Calculations on Ca2YIn2 (No. 127) with DFT-r2SCAN yield a plasma frequency of 3.24 eV, a rms Fermi velocity of 5.08 ×10⁵ m/s, a resistivity times mean free path of 28.8 ×10⁻¹⁶ Ω m², a lowest plasma frequency of 1.47 eV, a highest plasma frequency of 5.22 eV and a resistivity times mean free path along best axis of 12.8 ×10⁻¹⁶ Ω m². With DFT-r2SCAN, we obtain for YFeCo3B (No. 191) a volume of 12.6 Å³/atom. Calculations on NaAc2TaS6 (No. 148) with r²SCAN+rVV10 yield a volume of 23.8 Å³/atom. Calculations on TiMo2In (F-43m) with DFT-r2SCAN yield a density of 8.75 g/cm³, a cohesive energy of 4.54 eV/atom and a states at Fermi level of 1.027 per eV per atom. With DFT-r2SCAN, we obtain for BaMgHfSe4 (No. 125) a mean electron mass of 0.78 m_e. With HSE06 with spin-orbit coupling where it matters, at 300 K, we obtain for ZnGeO3 (C2/c) a density-of-states mass of the electrons in HSE06 of 0.31 mₑ. With r²SCAN+U, we obtain for Mn5(HAsO4)2(AsO4)2·4H2O (C2/c) an electrons per atom (filled shells, As 4p) of 1.2, a band centre from the valence band top (filled shells, As 4p) of -5.96 eV, an electrons per atom (filled shells, O 2p) of 5.1 and a band centre from the valence band top (filled shells, O 2p) of -4.13 eV. With r²SCAN + SOC, we obtain for NbSeCl3 (No. 13) (remark: The undoped crystal's own electrons and holes change the coefficient by 10 μV/K or more up to 10¹⁹ per cm³ at 900 K, and the second set's often at heavier doping and lower temperature too. Those values hang on the gap, and on giving electrons and holes the same relaxation time. r2SCAN usually makes a gap too narrow. HSE06 gives these bands a gap of 1.81 eV) a undoped Seebeck coefficient (second, 600 K) of 272 μV/K, a undoped Seebeck coefficient (second, 900 K) of 176 μV/K, a undoped Seebeck coefficient (third, 600 K) of 310 μV/K and a undoped Seebeck coefficient (third, 900 K) of 222 μV/K. Calculations on Ca2Pt2Cd (010) (No. 71) (8.7 Å thick film) with DFT-r2SCAN (remark: doubtful) yield a work function of 3.36 eV. With HSE06 + SOC, we obtain for holes in the valence band of MgCdS2 (No. 156) a highest power factor over relaxation time (300 K) of 11 ×10¹⁰ W/(m K² s), a highest power factor over relaxation time (600 K) of 29 ×10¹⁰ W/(m K² s) and a highest power factor over relaxation time (900 K) of 49 ×10¹⁰ W/(m K² s). Calculations on Cs3Bi2F9 (No. 150) with r²SCAN + SOC yield a r2SCAN gap with the coupling of 3.91 eV. With r²SCAN+rVV10, we obtain for hexagonal Hf5Si3(10-11)/tetragonal tantalum tetratelluride (100) a work of separation of 2.00 J/m², a shortest distance across of 2.62 Å and a contact potential of -1.19 eV. With DFT-r2SCAN, we obtain for LaRh2PdGa4 (No. 166) a colour CIELAB (L*) of 76, a colour CIELAB (a*) of 2, a colour CIELAB (b*) of 3 and a colour CIELAB (C*) of 4. With DFT (LDA), we obtain for UNi2P2 (No. 129) a net moment of 0.35 μB/atom. With DFT-r2SCAN, we obtain for LiTiCoH6 (No. 216) a mean spins with what they induce (Ti) of 1.36 μB and a mean spins with what they induce (Co) of 0.62 μB. With r²SCAN+rVV10, we obtain for Ta2VTe6 (No. 12) an exfoliation energy of 21.4 meV/Å², an exfoliation energy of 86 meV/atom, an exfoliation energy from a better stacking of 22.4 meV/Å², a layer states at Fermi level of 0.35 per eV per atom and a layer work function of 4.85 eV. With DFT-r2SCAN, we obtain for Sr2MgCu4Ga3 (No. 115) an energy of formation of -0.25 eV/atom. Calculations on Hf4AuGa (No. 97) with PET-MAD-S 1.6 (machine-learned potential) yield a volume of 20.1 Å³/atom. Calculations on Ag2Cu(NO3)4 (No. 2) with DFT-HSE06 yield an electronic permittivity of 2.80, a refractive index of 1.67, a birefringence of 0.066, a reflectance below the gap of 0.063 and an electronic polarisability of 21.3 Å³ per formula unit. With DFT-r2SCAN, we obtain for Sr2Pd4In3Bi (No. 115) a width of hyperbolic range of 0.00 eV and a mean interband ε2 from 800 to 2500 nm of 45. With DFT-r2SCAN, we obtain for cubic CaF2 an energy above hull of 0.0 meV/atom, a cohesive energy of 5.53 eV/atom and a density of 3.22 g/cm³. When CaF2 (Fm-3m) is measured, the cohesive energy is 1548 kJ/mol, or 5.348 eV per atom (298 K, enthalpy of atomization at 25 C) and the density is 3.2 g/cm³ (fluorite). With r²SCAN+U, we obtain for Pb3Cu3(PO4)4 (C2/c) an energy above hull of 0.0 meV/atom, a density of 5.61 g/cm³ and a formation energy with spin-orbit coupling of -1.933 eV/atom. With DFT-HSE06, we obtain for Ba2ZnGe2OS6 (No. 113) an electronic permittivity of 4.26, a refractive index of 2.06, a birefringence of 0.043, a reflectance below the gap of 0.120 and an electronic polarisability of 37.4 Å³ per formula unit. Calculations on C15 CaAl2 with DFT-PBE yield an isotropic shear modulus of 40.5 GPa, an isotropic Young's modulus of 98.1 GPa, an isotropic Poisson's ratio of 0.209, an elastic constant C11 of 111 GPa, an elastic constant C12 of 28.7 GPa and an elastic constant C13 of 28.7 GPa. In experiments on it, the Young's modulus is 85.5 GPa (nanoindentation) and the C11 is 97 GPa. With r²SCAN+rVV10, we obtain for the 193Ir Mössbauer spectrum of LaIrIn2Bi (P4/mmm) an isomer shift against Ir metal (Ir) of 1.29 mm/s. With DFT-HSE06, we obtain for Zn2MoO4(SeO3) (P21) an electronic permittivity of 3.37, a refractive index of 1.84, a birefringence of 0.025, a reflectance below the gap of 0.087 and an electronic polarisability of 16.1 Å³ per formula unit. With r²SCAN+rVV10, we obtain for Ca2PuBr6 (No. 148) an electron density of states mass of 5.5 m_e, an effective density of conduction states at 300 K of 3.3e+20 per cm³, a distance to the next conduction band of its spin of 0.17 eV, a distance to the conduction bottom of the other spin of 0.41 eV, a hole density of states mass of 17 m_e and an effective density of valence states at 300 K of 1.8e+21 per cm³. With DFT-HSE06, we obtain for silicon-site magnesium next to silicon-site zirconium in alpha-quartz SiO2 a binding energy (positive if they attract) (Mg_Si(-2) + Zr_Si(0) → Mg_Si–Zr_Si(-2)) of -0.01 eV. With rVV10, we obtain for WVSe2Te2 (No. 156) a volume of 23.8 Å³/atom. With r²SCAN+rVV10, we obtain for RbCd4As2P (R-3m) a reflectance (450 nm) of 38 %, a reflectance (550 nm) of 31 %, a reflectance (633 nm) of 33 % and a reflectance (650 nm) of 33 %. With DFT-HSE06, we obtain for NaSbTe2 (P1) (P1 order with 58% unlike pairs) a volume of 32.6 Å³/atom. With DFT-r2SCAN, we obtain for MnNiAs2 (No. 31) a shear modulus of 43.6 GPa, a Young's modulus of 112 GPa, a Poisson ratio of 0.28 and a density of 7.07 g/cm³.